{"formula": "defect stannite ZnIn2Se4", "sg": "I-42m", "measured": "ZnIn2Se4 (I-4): volume 26.60 Å³/atom (diffraction)", "xc": "DFT (r2SCAN)", "mean atomic volume [Å³/atom]": 28}
{"formula": "BaAg2GaTe4", "sg": "I-42m, no. 121", "xc": "r2SCAN+rVV10", "R at λ = 450 nm [%]": 34, "R at λ = 550 nm [%]": 28, "R at λ = 633 nm [%]": 26, "R at λ = 650 nm [%]": 25}
{"formula": "CrMoPt6", "sg": "P-6m2", "xc": "r2SCAN-L", "calculated band-gap energy [eV]": 0.0}
{"formula": "GeRuS", "sg": "Pmn21", "case": "at 600 K", "xc": "DFT (r2SCAN)", "κL ∥ a (within one 100 nm grain) [W/mK]": 4.2, "b-axis κph within one 100 nm crystallite [W/mK]": 5.1, "c-axis lattice thermal conductivity of a single 100 nm grain [W/mK]": 5.7}
{"formula": "Te3Br", "sg": "P-1", "xc": "r2SCAN+rVV10 shifted to the HSE06 gap", "calculated excess of the optical onset over the energy gap [eV]": 0.26, "photon energy at which the direct absorption coefficient reaches 10 μm⁻¹ [eV]": 1.81, "direct absorption coefficient at 589 nm [per μm]": 33, "limiting efficiency of a 0.5-micrometre-thick solar cell based on the direct absorption spectrum [%]": 25.8}
{"formula": "SrYCuTe3", "sg": "Pnma", "xc": "r2SCAN+rVV10", "formation energy [eV per atom]": -1.4}
{"formula": "RhPSe", "sg": "Pca21, no. 29", "measured": "RhPSe (pyrite type, P213): density 7.26 g/cm³ (298 K, ordered, X-ray density)", "xc": "DFT (r2SCAN)", "modulus of rigidity [GPa]": 101, "elastic modulus (E) [GPa]": 249, "Poisson's ratio (μ)": 0.23, "crystallographic density Dx [g/cm³]": 7.13, "bulk modulus (K) [GPa]": 154, "elastic anisotropy (universal index)": 0.29}
{"formula": "nickel(II) phosphate", "sg": "P-1, no. 2", "xc": "r2SCAN+U", "fractional change in magnetic moment per fractional change in volume": 0.07, "bulk modulus (K) [GPa]": 92.3}
{"formula": "perovskite KCoF3", "sg": "Pm-3m", "measured": "volume 13.49 Å³/atom (diffraction)", "xc": "r2SCAN+rVV10", "mean atomic volume [Å³/atom]": 13}
{"formula": "Ba4P2O", "sg": "Cmce, no. 64", "case": "(001) biaxial strain, ε = +1%", "xc": "hybrid DFT (HSE06)", "calculated lowest direct bandgap [eV]": 1.591, "strain energy per atom [meV atom⁻¹]": 1.202, "mean in-plane stress (negative in compression) [GPa]": 0.600}
{"formula": "ScSe5", "sg": "Cmcm, no. 63", "xc": "hybrid DFT (HSE06)", "calculated band-gap energy [eV]": 0.0}
{"formula": "AlGaAs2 (001)/ScPd interface", "xc": "DFT (r2SCAN)", "specific interface energy γi [J m-2]": 0.10}